AlCuIrMg [F$\bar{4}$3m] was studied in rev-vdW-DF2, where its energy of formation equals -0.46 eV/atom.
Within PBEsol ΔSCF, scaled to measurement, strontium hydride chloride (SrHCl) [P4/nmm] is found to have an estimated energy of Ce³⁺'s lowest 4f-5d absorption of 3.59 eV.